DFT results

r2SCAN predicts that monoclinic BaAg2Zn3 (C2/m) has a ħω_p of 4.11 eV, an RMS Fermi velocity of 5.91 ×10⁵ m/s, a bulk resistivity × electron mean free path of 19.1 ×10⁻¹⁶ Ω m², a min. plasma freq. of 2.11 eV, a maximum Drude plasma frequency of 5.05 eV and an electrical resistivity times electron mean free path (ρ·λ) for transport along the best axis of 13.3 ×10⁻¹⁶ Ω m².

r2SCAN gives orthorhombic Ba2SrS3 (Immm) (remark: doubtful) a me* of 0.44 m_0.

r2SCAN+rVV10 predicts that tetragonal MnFeSe2 (P-4m2) (+3% [001] uniaxial strain) has a magnetic moment of 1.02 μB/atom.

r2SCAN gives BiCrPoO6 (P-31c) a me* (∥ ab) of 1.6 m_0 and a me* along c of 1.8 m_0.

r2SCAN+U gives triclinic CsCuFeF6 (P1) a first-neighbor distance r(Cu–F) of 1.89 angstrom, a first-neighbor distance r(Fe–F) of 1.89 angstrom and a first-neighbor distance r(Cs–F) of 2.99 angstrom.

r2SCAN predicts that cubic K2NaCrH6 (Fm-3m) has a mean combined spin moment of each Cr atom and the polarization it induces of 3 μ_B.

r2SCAN+rVV10 gives triclinic C28H38Br2Cu2N2P2PtS2 (P-1) a Cu NQCC (absolute value) of 32.4 MHz, a highest Cu NQR frequency of 17.9 MHz, an electric field gradient (EFG) Vzz at phosphorus nuclei of -5.62 ×10²¹ V/m², a η of the EFG at P of 0.07, an electric field gradient (EFG) Vzz at sulfur nuclei of -22.9 ×10²¹ V/m² and a η of the EFG at S of 0.78.

r2SCAN gives orthorhombic TiV3B4 (Pmm2) a shear elastic modulus of 233 GPa, a Young's modulus of 540 GPa, a ν of 0.16, a ρ of 5.42 g/cm³, a bulk modulus −V(∂P/∂V) of 266 GPa and an A^U of 0.11.

r2SCAN+U gives tetragonal Ra2CmMoO6 (I4/mmm) an occupation n_2p per O atom of 5.0 and an O 2p-band center vs. VBM (occupied states) of -3.62 eV.

revTPSS predicts that Heusler Co2VGa has a formation energy from the elements of -0.38 eV per atom. Measurements on Co2VGa (Fm-3m) find a formation enthalpy of -113 kJ/mol, or -0.294 eV per atom (at 298 K, by direct synthesis calorimetry).

r2SCAN gives orthorhombic FeCu5 (Amm2) a V/N of 11.6 A^3/atom.

HSE06 gives Rb2USe2S2 (Immm) a calculated smallest valence-to-conduction band separation at the same k-point of 1.29 eV, a calculated band-gap energy (incl. SOC) of 0.94 eV and a calculated smallest same-k valence-to-conduction gap with SOC of 1.05 eV.

PBEsol gives cubic HfV26C27 (Fm-3m) a shear elastic modulus of 222 GPa and a Young's modulus of 541 GPa.

r2SCAN with HSE06 band edges predicts that a Li-on-Al antisite defect (Li(Al)) in half-Heusler LiAlGe has a (0/-1) thermodynamic transition level above the valence band edge of 0.02 eV, a (0/-1) thermodynamic transition level below the conduction band edge of 0.40 eV, a (-1/-2) thermodynamic transition level above the valence band edge of 0.08 eV and a (-1/-2) thermodynamic transition level below the conduction band edge of 0.34 eV.

r2SCAN gives tetragonal Y2Pt4In3Sn (P-4m2) an electric field gradient (EFG) Vzz at yttrium nuclei of 7.06 ×10²¹ V/m², a η of the EFG at Y of 0.13, an electric field gradient (EFG) Vzz at tin nuclei of -6.08 ×10²¹ V/m² and a η of the EFG at Sn of 0.00.

r2SCAN+rVV10 gives Fm-3m CaO(100) on Fm-3m CaF2(111) a separation work of 0.647 J m⁻², a minimum distance across the interface d_min of 2.34 angstrom and an interface dipole Δ of -0.410 eV.

r2SCAN, from the optical spectrum predicts that tetragonal HfSeI (P4_2/mmc) has a free-carrier plasma frequency ωp of 2.88 eV.

r2SCAN shifted to the HSE06 gap gives LaWN3 (R3c) a calculated absorption onset energy minus bandgap of 0.31 eV, a threshold energy for direct absorption of 10 per micrometer of 2.77 eV, an absorption coefficient at 589 nm from direct transitions of 0.00 per μm and an ideal solar cell efficiency for a 0.5 μm thick absorber with direct absorption only of 13.6 %.

r2SCAN gives cubic Ag7Sb (Fm-3m) a calculated Eg of 0.00 eV.

an optimally tuned hybrid (PBE-based) gives chalcopyrite BeSnAs2 a short-range HFX fraction αSR (tuned) of 24.0 % and a spread of the WF selected for tuning of 6.95 Å².

SevenNet-0 (machine-learned potential) gives trigonal RbCdYF6 (P312) a lowest zone-centre optic mode frequency (negative when imaginary) of 67.29 cm⁻¹.

r2SCAN shifted to the HSE06 gap predicts that Na4Y3ScS8 (R-3m) has a threshold energy for direct absorption of 1 per micrometer of 3.62 eV, a calculated absorption onset energy minus bandgap of 0.56 eV, a threshold energy for direct absorption of 10 per micrometer of 3.99 eV, an absorption coefficient at 589 nm from direct transitions of 0.00 per μm and an ideal solar cell efficiency for a 0.5 μm thick absorber with direct absorption only of 1.2 %.

r2SCAN predicts that monoclinic Ba2NbN3 (C2/c) (temperature: 600 K) has a κph ∥ a of 1.4 W m⁻¹ K⁻¹, a κL along b of 0.97 W m⁻¹ K⁻¹ and a lattice thermal conductivity along the c axis of 1.1 W m⁻¹ K⁻¹.

r2SCAN gives tetragonal SrRu2Ga2B (P4/mmm) an electric field gradient (EFG) Vzz at boron nuclei of 1.88 ×10²¹ V/m², a η of the EFG at B of 0.00, a B NQCC (absolute value) of 1.85 MHz and a highest B NQR frequency of 0.923 MHz.

r2SCAN+rVV10 predicts that monoclinic C19H12CoN4O4 (Cc) has an effective electron mass at 5° to the c direction of 1.9 m_0, an electron effective mass m* along a direction tilted 5° from the reciprocal axis a* of 5.5 m_0 and an effective electron mass in the b direction of 8.2 m_0.

r2SCAN+rVV10 gives triclinic Pb2Se5 (P1) a nearest-neighbour Se–Se distance of 2.38 angstrom and a first-neighbor distance r(Pb–Se) of 2.96 angstrom.

r2SCAN+rVV10 gives KLi2YI6 (R3) a formation energy from the elements of -1.50 eV per atom.

r2SCAN gives orthorhombic Ba3Pd2Cu (Pnma) a ħω_p of 1.78 eV, an RMS Fermi velocity of 2.40 ×10⁵ m/s, a bulk resistivity × electron mean free path of 39.9 ×10⁻¹⁶ Ω m², a min. plasma freq. of 1.69 eV, a maximum Drude plasma frequency of 1.83 eV and an electrical resistivity times electron mean free path (ρ·λ) for transport along the best axis of 37.5 ×10⁻¹⁶ Ω m².

r2SCAN gives trigonal Ga2NAs (P3m1) (-0.5% biaxial strain parallel to (0001)) an ε⊥ (normal to the (0001) plane) of 0.232 %.

r2SCAN+rVV10 predicts that CeAgBiS4 (Imma) has a first-neighbor distance r(Ag–S) of 2.56 angstrom, a first-neighbor distance r(Ce–S) of 2.71 angstrom and a first-neighbor distance r(Bi–S) of 2.81 angstrom.

r2SCAN gives monoclinic Na2LiInF6 (P2_1/c) an energy above the convex hull of 14 meV/atom, a cohesive energy of the solid of 4.11 eV per atom and a ρ of 3.90 g/cm³.

r2SCAN predicts that gamma''-NbNi3 has an interband imaginary permittivity ε″ at 3 eV of 27 and an interband imaginary permittivity ε″ at 5 eV of 8.1.